Calculated properties

[r²SCAN+rVV10 with HSE06 band edges] ZnCd2MgSe4 (I-4, tetragonal), magnesium antisite on the zinc site, in the growth that favours it most: defect formation energy at the valence band maximum (q = +2) = 0.95 eV, defect formation energy at the valence band maximum (q = 0) = 0.00 eV
[PBEsol] In2Ga3As2Sb3 (Imm2), (100) surface, 8.6 Å film: CBM depth below vacuum = 4.2 eV
[r2SCAN] orthorhombic WBi2O6 (Pca21, orthorhombic): ε(0) = 41; vs measured: static permittivity = 60 (russellite, 298 K)
[HSE06] ZnWO4 (P-43m): E_f = -1.9 eV atom⁻¹; vs measured: ZnWO4 (monoclinic, P2/c): formation enthalpy = -1230.9 kJ/mol, or -2.1262 eV/atom (298 K)
[PBEsol] Bi2U (P4/nmm, tetragonal) (remark: not the ground state): cell length a = 4.411 Å, cell length c = 8.791 Å, ρ_calc = 12.74 g/cc, mean nearest-neighbour distance = 3.159 Å, smallest interatomic separation = 3.119 Å; vs measured: a = 4.445, c = 8.908 Å (X-ray powder diffraction), density = 12.38 g/cm³ (tetragonal)
[r²SCAN+rVV10] C38H12F10N4 (P-1, triclinic): effective electron mass at 9° to the b* axis = 0.77 mₑ, electron effective mass me* at 5° from a = 7.6 mₑ
[r2SCAN] Co4MoHf (F-43m, cubic): reflectance trough wavelength = 520 nm, reflectivity at the dip wavelength = 56 %
[HSE06] ScBiO4 (P21212, orthorhombic): E_f = -2.0 eV atom⁻¹
[r²SCAN+rVV10 and r²SCAN] PrK2I5 (Pnma, orthorhombic): wavenumber of the most intense infrared band = 114 cm^-1, intensity of the strongest infrared line = 134 km/mol, total infrared absorption intensity = 725 km/mol, highest longitudinal-optic (LO) polar mode frequency = 156 cm^-1
[HSE06 with spin–orbit coupling] Ca3Si2P4 (P21/c, monoclinic): ratio of electrical conductivity to relaxation time at 900 K without doping = 0.00062 ×10¹⁸ per Ω m s
[LDA] ordered Hf0.75Zr0.25C (Pm-3m, cubic) (remark: doubtful: it includes the strain energy of another functional's geometry): enthalpy of mixing ΔH_mix from the Fm-3m end members ZrC and HfC = 4.681 meV/atom
[r2SCAN] TaRb3O4 (Pnma, orthorhombic): E_hull = 0.0 meV/atom, cohesive energy per atom = 5.11 eV atom⁻¹, ρ_calc = 4.78 g/cc, heat of formation with spin-orbit effects included = -2.416 eV atom⁻¹